| compound | symmetry | case | lab value | functional | remark | result |
|---|---|---|---|---|---|---|
| PtNb<sub>3</sub> | #8 | - | - | r²SCAN | - | net magnetic moment μ 0.00 μ_B/atom |
| TiSiC2 | P3m1 | +2.25% uniaxial strain along [11-20], other dimensions held | - | r²SCAN | - | E<sub>strain</sub> 6.122 meV per atom; uniaxial stress (tension positive) 7.481 GPa |
| OsNi<sub>4</sub>ReTa<sub>4</sub> | #99 | - | - | GGA-PBE | - | crystallographic density D<sub>x</sub> 15.32 g/cm³; formation energy ΔE<sub>cp</sub> relative to the most competing phases 10 meV per atom; cohesive energy per atom 7.13 eV per atom; N(E<sub>F</sub>) 0.46 per eV per atom |
| TaHfC<sub>2</sub> | #166 | - | - | optB88-vdW | - | near-Fermi-level density of states (DOS, window half-width ≈ 0.4 eV) 0.274 states/eV per atom |
| Pd5Ga3 | Cmmm | - | - | GGA-PBE | - | heat of formation -0.61 eV per atom |
| CaGe2O5 | Pbam | - | - | r²SCAN | - | net magnetic moment μ 0.00 μ_B/atom |
| AgLiI<sub>2</sub> | #122 | - | - | r²SCAN+rVV10 | - | pressure coefficient of the mean refractive index 27.27 10⁻³ per GPa; highest photoelastic stress coefficient 76 per TPa; maximum acousto-optic figure of merit M<sub>2</sub> for longitudinal waves 40.49 10⁻¹⁵ s³/kg; largest Brillouin scattering figure of merit n⁷p²/ρv 439 10⁻⁹ m² s/kg |
| Hf2SCl2 | R-3m | - | - | r²SCAN+rVV10 | - | average volume per atom 19.4 Å3/atom |
| GeSn2N4 | P21/m | - | - | SCAN | - | m<sub>e</sub>* 0.14 m_0 |
| Sn<sub>2</sub>InCsTe<sub>6</sub> | #1 | - | - | r²SCAN | - | heat of formation -0.50 eV per atom |
| MnTi3N4 | I4/mmm | - | - | r²SCAN | the magnetic order is undecided | max. atomic moment 3.34 Bohr magnetons; magnetic polarization J 0.53 T; magnitude of the spin polarization at the Fermi level 1 %; energy gain of the FM state over the most stable alternative spin configuration 3 meV per magnetic atom |
| PbSbO<sub>2</sub>I | #63 | - | PbSbO2I (alloy, I4/mmm): band gap 2.48 eV (UV/Vis diffuse reflectance) | HSE06 | - | calculated band-gap energy 2.48 eV |